* ZnPd$_{2}$Sc$_{3}$ [P4/mmm, tetragonal]: GGA-PBEsol frequency of the lowest Γ-point optical mode (negative values denote imaginary frequencies) 87.24 1/cm
* ordered Hf$_{0.75}$Zr$_{0.25}$S$_{2}$ [R$\bar{3}$m, rhombohedral]: r2SCAN+rVV10 rate of change of the band gap with pressure -183 meV/GPa, calculated band gap volume deformation potential 5.09 eV, calculated logarithmic volume derivative of the minimum direct bandgap 5.55 eV, bulk modulus of elasticity 27.8 GPa
* MgAc$_{2}$PbO$_{6}$ [P2$_{1}$/c, monoclinic]: r2SCAN meta-GGA energy above the convex hull 0.0 meV atom⁻¹, energy of cohesion 5.63 eV/atom, ρ 9.08 g/cc, formation enthalpy with spin-orbit coupling -2.743 eV/atom
* pyrite-type SiN$_{2}$: r2SCAN meta-GGA shear modulus μ 372 GPa, Young's modulus 828 GPa
* IrCoLa$_{2}$O$_{6}$ [P2$_{1}$/c, monoclinic]: r2SCAN meta-GGA saturation magnetic polarisation J$_{s}$ 0.37 T, spin polarization at the Fermi level -100 %
* LiYAuAl [F-43m]: r2SCAN meta-GGA energy above the convex hull 0.0 meV atom⁻¹, energy of cohesion 3.85 eV/atom, ρ 7.18 g/cc, formation enthalpy with spin-orbit coupling -0.692 eV/atom
* Co3Pd4 [C2/m]: r2SCAN meta-GGA maximum ρλ over the transport axes 11.9 ×10⁻¹⁶ Ω m², transport spin polarization 49 %
* Co$_{3}$ZnS$_{4}$ [P$\bar{4}$m2, tetragonal]: HSE06 hybrid DFT calculated energy band gap 2.7 eV
* post-perovskite SnCaO$_{3}$, -2% [100] uniaxial strain: PET-OMat-S+D3(BJ) (machine-learned potential) mean atomic volume 12 Å3/atom [experiment: unstrained SnCaO3 (Pm-3m): volume 10.97 Å³/atom (diffraction)]
* Cu$_{2}$AgSb$_{4}$ [R$\bar{3}$m, rhombohedral]: PET-OMat-S (machine-learned potential) bulk elastic modulus 64 GPa
* GaFe$_{5}$ [P4/mmm, tetragonal], same cell size and shape as Fe$_{5}$Si: PET-OMat-S (machine-learned potential) stiffness matrix element C44 121.8 GPa, polycrystalline Poisson's ratio ν (Hill average) 0.264
* Mo$_{5}$Cr$_{2}$LuO$_{12}$ [R3, rhombohedral]: r2SCAN+U formation energy -2.3 eV/atom
* GaInAsP [R3m, rhombohedral]: r2SCAN meta-GGA ρ 4.97 g/cc, energy above the lowest-energy combination of other phases 44 meV atom⁻¹, energy of cohesion 3.29 eV/atom
* MgNa$_{2}$GeTe$_{4}$ [I$\bar{4}$, tetragonal]: r2SCAN meta-GGA formation energy -0.7 eV/atom
* fluorite CaF$_{2}$, (111) surface: r2SCAN meta-GGA E$_{vac}$ − E$_{VBM}$ 8.5 eV [experiment: CaF2 (Fm-3m): surface ionisation energy 11.96 eV (printed as work function, Fermi energy plus half the gap)]
* IrY$_{2}$Si$_{3}$ [Fmmm, orthorhombic]: r2SCAN meta-GGA formation energy -1.0 eV/atom
* HgMgNa$_{2}$F$_{6}$ [R3, rhombohedral], +1% [1$\bar{1}$00] uniaxial strain: DFT-LDA calculated min. direct gap 2.898 eV
* C$_{26}$H$_{26}$Cl$_{4}$P$_{2}$W [P$\bar{1}$, triclinic]: r2SCAN+rVV10 mean atomic volume 11 Å3/atom
* CsSbTeO6 [P312]: r2SCAN meta-GGA absolute value of the nuclear quadrupole coupling constant of oxygen 6.82 MHz, highest pure quadrupole resonance frequency of oxygen 1.85 MHz
* V$_{2}$HgO$_{2}$F$_{8}$ [P$\bar{1}$, triclinic]: r2SCAN+rVV10 n(F 2p) per atom summed over filled states 5.5, occupied F 2p band center relative to the valence band maximum -2.31 eV
* Ti2TeSe3 [C2/m]: HSE06 hybrid DFT calculated band gap with SOC 0.00 eV
* TlI-type SnS, conduction electrons: r2SCAN+SOC (remark: The undoped crystal's own electrons and holes change the coefficient by 10 μV/K or more up to 10¹⁸ per cm³ at 600 K and up to 10¹⁹ at 900 K, and the second set's often at heavier doping and lower temperature too. Those values, of which some even have their sign reversed, hang on the gap, and on giving electrons and holes the same relaxation time. r2SCAN usually makes a gap too narrow. HSE06 gives these bands a gap of 0.55 eV) maximum S²σ/τ at 300 K for abs(S) ≥ 100 μV/K 4.2 ×10¹⁰ W/(m K² s), maximum S²σ/τ at 600 K for abs(S) ≥ 100 μV/K 12 ×10¹⁰ W/(m K² s)
* LiCN [Pnma, orthorhombic]: r2SCAN meta-GGA ρ 1.05 g/cc, energy above the lowest-energy combination of other phases 308 meV atom⁻¹, energy of cohesion 4.99 eV/atom [experiment: density 1.0755 g/cm³ (orthorhombic)]
* Heusler AlTiPd$_{2}$: r2SCAN meta-GGA shear modulus μ 32.2 GPa, Young's modulus 90.9 GPa, transverse contraction ratio 0.41, ρ 7.98 g/cc, bulk modulus of elasticity 172 GPa, elastic anisotropy index Aᵁ 3.4